According to r2SCAN, Nb3GeC (Cmcm) has a ΔE$_{hull}$ of 0.0 meV atom⁻¹, an atomization energy per atom of 6.79 eV/atom, an electronic DOS g(E$_{F}$) of 0.45 per eV per atom, a γ$_{bare}$ of 5.30 mJ/(mol K²) and a density of 8.17 g cm⁻³.
According to r2SCAN+U, Mg$_{4}$FeO$_{5}$ (P$\bar{1}$) has an isochoric molar heat capacity at 50 K of 7 J/(mol K), an isochoric molar heat capacity at 100 K of 49 J/(mol K), an isochoric molar heat capacity at 200 K of 142 J/(mol K), an isochoric molar heat capacity at 298 K of 189 J/(mol K), an isochoric molar heat capacity at 600 K of 232 J/(mol K) and an isochoric molar heat capacity at 1000 K of 243 J/(mol K).
At the r2SCAN level, CaYNi$_{4}$Si$_{4}$ (P4/mmm) shows a ΔE$_{hull}$ of 2 meV atom⁻¹, an atomization energy per atom of 5.11 eV/atom, an electronic DOS g(E$_{F}$) of 0.53 per eV per atom, a γ$_{bare}$ of 12.5 mJ/(mol K²) and a density of 5.29 g cm⁻³.
At the r2SCAN level, Mg6AgGa3 (P21/m) shows a ΔE$_{hull}$ of 46 meV atom⁻¹, an atomization energy per atom of 2.29 eV/atom, an electronic DOS g(E$_{F}$) of 0.33 per eV per atom, a γ$_{bare}$ of 7.7 mJ/(mol K²) and a density of 4.03 g cm⁻³.
At the r2SCAN level, tetragonal Pd2CeGe2 (I4/mmm) shows a ΔE$_{hull}$ of 0.0 meV atom⁻¹, an atomization energy per atom of 4.83 eV/atom, an electronic DOS g(E$_{F}$) of 0.57 per eV per atom, a γ$_{bare}$ of 6.70 mJ/(mol K²) and a density of 8.69 g cm⁻³.
According to r2SCAN, CaMg2 (Fd-3m) has a ΔE$_{hull}$ of 0.0 meV atom⁻¹, an atomization energy per atom of 1.96 eV/atom, an electronic DOS g(E$_{F}$) of 0.60 per eV per atom, a γ$_{bare}$ of 4.23 mJ/(mol K²) and a density of 1.73 g cm⁻³.
At the r2SCAN+rVV10 level, LaIn$_{2}$Bi$_{2}$ (Cmcm) shows a ΔE$_{hull}$ of 23 meV atom⁻¹, an atomization energy per atom of 3.44 eV/atom, an electronic DOS g(E$_{F}$) of 0.40 per eV per atom, a γ$_{bare}$ of 4.75 mJ/(mol K²), a density of 8.85 g cm⁻³ and a heat of formation with spin-orbit effects included of -0.518 eV/atom.
At the r2SCAN level, Sr$_{4}$Ca (R$\bar{3}$m) shows a ΔE$_{hull}$ of 11 meV atom⁻¹, an atomization energy per atom of 1.85 eV/atom, an electronic DOS g(E$_{F}$) of 0.83 per eV per atom, a γ$_{bare}$ of 9.75 mJ/(mol K²) and a density of 2.39 g cm⁻³.
At the PBEsol+DMFT level, RhCo$_{7}$ (Fm$\bar{3}$m) ((001) in-plane biaxial strain of +4.5%) shows a γ of 138.88 mJ/(mol K²).
At the r2SCAN level, SrCo$_{2}$Al$_{9}$ (P6/mmm) shows a vibrational entropy S$_{vib}$ at T = 50 K of 17 J/(mol K), a vibrational entropy S$_{vib}$ at T = 100 K of 71 J/(mol K), a vibrational entropy S$_{vib}$ at T = 200 K of 197 J/(mol K), a vibrational entropy S$_{vib}$ at T = 298 K of 295 J/(mol K), a vibrational entropy S$_{vib}$ at T = 600 K of 490 J/(mol K) and a vibrational entropy S$_{vib}$ at T = 1000 K of 640 J/(mol K).
According to r2SCAN, LaInAl (Immm) has a ΔE$_{hull}$ of 19 meV atom⁻¹, an atomization energy per atom of 3.89 eV/atom, an electronic DOS g(E$_{F}$) of 0.49 per eV per atom, a γ$_{bare}$ of 3.48 mJ/(mol K²) and a density of 5.63 g cm⁻³.
According to r2SCAN, Cu6ZnSi (P-6m2) has a ΔE$_{hull}$ of 11 meV atom⁻¹, an atomization energy per atom of 3.76 eV/atom, an electronic DOS g(E$_{F}$) of 0.29 per eV per atom, a γ$_{bare}$ of 5.44 mJ/(mol K²) and a density of 8.41 g cm⁻³.
According to r2SCAN, Ti$_{2}$MnGe$_{2}$ (P4/mbm) has a ΔE$_{hull}$ of 54 meV atom⁻¹, an atomization energy per atom of 4.63 eV/atom, an electronic DOS g(E$_{F}$) of 0.50 per eV per atom, a γ$_{bare}$ of 5.95 mJ/(mol K²) and a density of 6.31 g cm⁻³.
Experiment gives NiWO4 (monoclinic, P2/c) a standard entropy of 118 J/(mol K) (298 K). According to r2SCAN+U, NiWO$_{4}$ (C2/m) has a vibrational entropy S$_{vib}$ at T = 50 K of 6.6 J/(mol K), a vibrational entropy S$_{vib}$ at T = 100 K of 27.0 J/(mol K), a vibrational entropy S$_{vib}$ at T = 200 K of 74.4 J/(mol K), a vibrational entropy S$_{vib}$ at T = 298 K of 114.0 J/(mol K), a vibrational entropy S$_{vib}$ at T = 600 K of 201.6 J/(mol K) and a vibrational entropy S$_{vib}$ at T = 1000 K of 273.0 J/(mol K).
At the r2SCAN level, LaPt3B (Imma) shows a ΔE$_{hull}$ of 62 meV atom⁻¹, an atomization energy per atom of 6.35 eV/atom, an electronic DOS g(E$_{F}$) of 0.57 per eV per atom, a γ$_{bare}$ of 6.70 mJ/(mol K²), a density of 13.55 g cm⁻³ and a heat of formation with spin-orbit effects included of -0.892 eV/atom.
According to r2SCAN, Ni$_{3}$Ga with antimony occupying 2 out of 5 gallium sites has a relative formation volume of -16.3 %, an enthalpy of formation of -0.212 eV/atom and a ΔE vs. competing phases of 0.0052 eV/atom.
Experimentally, NiSi (Pnma) has a linear thermal expansion coefficient of 12 10⁻⁶/K (approximate average for polycrystalline thin film), a heat capacity of 45.63 J/(mol K) (293 K) and a standard entropy of 44.4 J/(mol K) (298 K). According to r2SCAN, B20 NiSi has a softest optical mode frequency at q = 0 (negative if unstable) of 121.4 cm⁻¹, a mean linear expansion coefficient α at 300 K of 12.39 10⁻⁶/K, a mean Gruneisen parameter ⟨γ⟩ (300 K) of 2.254, an isobaric heat capacity at 300 K of 45.88 J/(mol K) and an entropy at 298.15 K of 51.18 J/(mol K).
At the PBEsol+DMFT level, NbIrZn (P$\bar{6}$m2) shows a γ of 4.866 mJ/(mol K²).
At the r2SCAN level, Sr$_{2}$Zn$_{4}$In$_{3}$Ga (P$\bar{4}$m2) shows a ΔE$_{hull}$ of 67 meV atom⁻¹, an atomization energy per atom of 2.31 eV/atom, an electronic DOS g(E$_{F}$) of 0.38 per eV per atom, a γ$_{bare}$ of 9.0 mJ/(mol K²) and a density of 6.13 g cm⁻³.
According to r2SCAN, amorphous Zr31Cu27Mo26N16 (remark: a learned potential made the glass) has an electronic DOS g(E$_{F}$) of 0.59 per eV per atom and a bare linear-in-T coefficient of the electronic specific heat of 1.7 ×10⁻⁴ k_B/K per atom.
In the lab, MoP (P-6m2) shows a Sommerfeld coefficient of 2.38 mJ/(mol K²) (from the heat capacity, on a single crystal). According to PBEsol+DMFT, MoP (P-6m2) (-1.5% biaxial strain in the (11-20) plane) has a γ of 2.028 mJ/(mol K²).
According to PBEsol+DMFT, Co$_{5}$Si$_{3}$ (Cmmm) (using the Co$_{5}$Ge$_{3}$ cell parameters) has a γ of 25.568 mJ/(mol K²).
According to PBEsol+DMFT, Ta$_{2}$Pd (I4/mcm) has a γ of 8.115 mJ/(mol K²).
At the PBEsol+DMFT level, V$_{3}$C$_{2}$ (R$\bar{3}$c) shows a γ of 11.150 mJ/(mol K²).